Values from experiment

CaTl3 (cP4, Pm-3m, Z = 1) | experimental | conventional cell volume 110.6 Å³, or 27.65 Å³ per atom
TmMg (Pm-3m, 2 atoms per cell, diffraction) | experimental | conventional cell volume 52.69 Å³, or 26.35 Å³ per atom
LiYbO2 (tetragonal, stretched diamond Yb lattice, I41/amd, 16 atoms per cell, 1.5 K, neutron powder diffraction) | experimental | conventional cell volume 193.3 Å³, or 12.08 Å³ per atom
Na5SnP3 (P21/c, 36 atoms per cell, diffraction) | experimental | conventional cell volume 828.2 Å³, or 23.00 Å³ per atom